Q: What does hybrid DFT (HSE06) give for rhombohedral MgB2N2 (#166)?
A: The calculated VBM–CBM gap is 3.03 eV.

Task: estimate the DFT (LDA) result for a 2D slab of tetragonal FeTe (#129) (3 layers).
Answer: magnetization M 0.98 μB per atom

Q: What does DFT (r2SCAN) give for Nb3B4H4 (Cmmm) (no spin)?
A: The bulk modulus is 75 GPa.

Q: What does DFT (r2SCAN) give for Ba3Fe2ReO9 (P63/mmc)?
A: The calculated VBM–CBM gap is 0.00 eV.

Q: What does DFT (PBE) give for hexagonal YGa2 (#191)?
A: The density of states within about 0.2 eV of the Fermi energy is 0.411 states/eV per atom and the mean carrier speed at the Fermi energy is 6.403 10⁵ m/s.

Task: estimate the PBEsol, Reuss's bound at 300 K result for NaCl-type HoP.
Answer: Reuss-averaged bulk modulus at 300 K (PBEsol) 92 GPa

Task: estimate the rev-vdW-DF2 result for Ba2AuI2 (R-3m).
Answer: magnetization M 0.00 μB per atom

Task: estimate the PBEsol, from the elastic constants result for monoclinic AcNi2Sn2 (#11).
Answer: vL (polycrystal) 3.86 km/s, polycrystalline shear wave velocity vs 1.79 km/s and elastic Debye temperature 217 K

Q: What does r2SCAN+rVV10 give for anti-CdCl2-type Cs2O (#166)?
A: The ρ is 4.89 g cm⁻³ and the cohesive energy per atom is 2.66 eV/atom.
In experiments on it, the density is 4.69 g/cm³ (CdCl2 type, pycnometric) and the cohesive energy is 173 kcal/mol.

Q: What does BLYP+D3(BJ) give for ilmenite-type MgGeO3?
A: The V/N is 10.1 Å3/atom.
Experiment gives MgGeO3 (R-3) a volume of 9.67 Å³/atom (diffraction).

Task: estimate the the learned potential PET-MAD, at its own relaxed structure and not DFT's result for tetragonal AuTlBi (#139).
Answer: relaxed volume (MLIP only) 28.75 Å3/atom, ML-potential formation energy at its own relaxed geometry 0.023 eV/atom and ML-potential energy above competing phases at the potential's own optimised structure 80 meV atom⁻¹

Q: What does hybrid DFT (HSE06) give for rhombohedral Tl2AlBO4 (#146)?
A: The V/N is 12.9 Å3/atom.

Q: What does DFT (LDA) give for Heusler ScCu2In (#225)?
A: The bulk modulus is 123 GPa.

Q: What does r2SCAN+U give for AgNi3Cl8 (P2/m)?
A: The calculated Eg (direct) is 0.35 eV.

Task: estimate the vdW-DF-cx result for a 2D slab of monoclinic TiSnSe4 (#12) (1 layer).
Answer: E_vac − EF 5.82 eV

Q: What does r2SCAN+rVV10 give for rhombohedral KF3 (#166)?
A: The calculated VBM–CBM gap is 2.77 eV.